According to DFT-r2SCAN, rhombohedral Sc₆TeO₁₂ (R3̄, No. 148) has a compression modulus of 178 GPa. According to DFT-r2SCAN, TiNb3Sn2B2 (P3m1) has a compression modulus of 152 GPa. According to DFT-r2SCAN, rhombohedral Ti₂AlN (R3m, No. 160) has a compression modulus of 166 GPa. Experiment gives Ti2AlN (P63/mmc) a bulk modulus of 176.3 GPa (ultrasonic pulse echo). According to DFT-r2SCAN, cubic ScFe₄Ga (F4̄3m, No. 216) has a compression modulus of 96 GPa.